First-principles data

Formula & Space group & Case & Method & Result & lab value \\
\hline
rhombohedral KYS2 & R-3m & - & DFT (PBE) & mean atomic volume 26.3 Å³ per atom & volume 25.54 Å³/atom (293 K, diffraction) \\
rhombohedral HfNi3H4 & R3m & - & DFT (r2SCAN) & total magnetic moment per atom 0.00 Bohr magnetons per atom & - \\
orthorhombic TiGa2 & Cmmm & - & DFT (r2SCAN) & charge-current spin polarization Pj (majority spin positive) 0.0 % & - \\
ThCr2Si2-type ScCo2Si2 & - & - & DFT (PBEsol) & bulk modulus K 171 GPa & - \\
tetragonal CdAu2O4 & I4_1/a & - & hybrid DFT (HSE06) & computed direct band gap 2.97 eV & - \\
orthorhombic MoW2O9 & Cmmm & - & r2SCAN+rVV10 & computed electronic band gap 0.56 eV & - \\
indium(III) chloride & - & two-dimensional (2D) nanosheet, at the lattice parameters of InBr3 & PBE0@PBE & valence band maximum below the vacuum level 9.67 eV & - \\
KNi2F5 & C2/m & - & hybrid DFT (HSE06) & computed direct band gap 6.24 eV & - \\